Computed values

CNZr4 (F222) by OFR2 -> electronic DOS in a window of about ±0.4 eV centered on the Fermi energy 0.566 states/eV per atom
Cu2GaSe3 (Imm2) by DFT-r2SCAN -> elastic stiffness C11 108 GPa, elastic stiffness C12 40.9 GPa, elastic stiffness C13 63.4 GPa, elastic stiffness C22 114 GPa, elastic stiffness C23 59.7 GPa, elastic stiffness C33 92.8 GPa
orthorhombic HfO3Sr (Pnma) by rev-vdW-DF2 -> calculated electronic band gap 4.22 eV [expt.: HfO3Sr (Pnma): band gap 6.1 eV (film, spectroscopic ellipsometry)]
AlBr3 (P21/c) by r²SCAN+rVV10 -> calculated electronic band gap 4.58 eV